formula & symmetry & system & method & remark & result & experiment \\
\hline
K2MnCl4 & P21/m & - & r²SCAN+U+rVV10 & - & theoretical smallest direct gap 4.59 eV & - \\
hexagonal Li3Sb & P63/mmc & - & BLYP+D3(BJ) & - & volume per atom 17.2 Å3/atom & volume = 19.88 Å³/atom (diffraction) \\
Ca₂VO₄ & I4₁/amd, #141 & - & r²SCAN+U & - & ΔEf -2.91 eV atom⁻¹ & - \\
MgZrSe₂ & P6₃/mmc, #194 & - & r2SCAN & - & calculated density 5.60 g/cm³; energy of cohesion 4.55 eV atom⁻¹ & - \\
Ga5AsSb4 & I-4 & - & PBEsol+D3 & doubtful: the gap is so narrow that the bands may be crossed or inverted & theoretical bandgap energy 0.07 eV & GaAs0.2Sb0.8 (alloy, F-43m): band gap = 0.68 eV (polycrystal, 300 K, optical) \\
Ce₃PbP & Pm3̄m, #221 & - & PBE & - & theoretical bandgap energy 0.00 eV & - \\
HfPtSi & F-43m & +2.4% biaxial strain in the (001) plane & PBEsol & - & calculated density 11.85 g/cm³; ⟨dNN⟩ 2.635 Å; shortest Hf nearest-neighbour distance 2.635 Å; maximum first-shell bond length around hafnium 2.635 Å; εzz (z normal to the (001) plane) -2.549 % & - \\
AlWCN & P3m1, #156 & - & PET-OMAD-S (machine-learned potential) & - & lowest optical-branch frequency at the BZ center (negative for an imaginary mode) 109.7 1/cm & - \\
α-trimagnesium dibismuthide & P3̄m1, #164 & - & LDA & - & GH 16.04 GPa; VRH Young's modulus 42.83 GPa; elastic constant C11 66.45 GPa; elastic constant C12 41.11 GPa; elastic constant C13 25.28 GPa; elastic constant C33 73.74 GPa & shear modulus = 13.4 GPa (resonant ultrasound spectroscopy), Young's modulus = 36 GPa (by resonant ultrasound spectroscopy) \\
yttrium(III) oxide & Pbcn, #60 & - & r2SCAN & - & calculated density 5.32 g/cm³; ΔE vs. competing phases 64 meV atom⁻¹; energy of cohesion 7.16 eV atom⁻¹ & Y2O3 (Ia-3): density = 5.01 g/cm³ (298 K); Y2O3 (cubic, Ia-3): cohesive energy = 7.2726 eV per atom (0 K) \\
wurtzite boron monophosphide & - & - & PBE+D3 & - & energy relative to zinc blende 12.44 meV atom⁻¹ & - \\
FeAs2 & Pnnm & - & PBEsol & - & unit cell dimension a 5.258 Å; length of lattice vector b 5.924 Å; c 2.848 Å & a = 5.301, b = 5.986, c = 2.882 Å (diffraction, on the paper's own axes) \\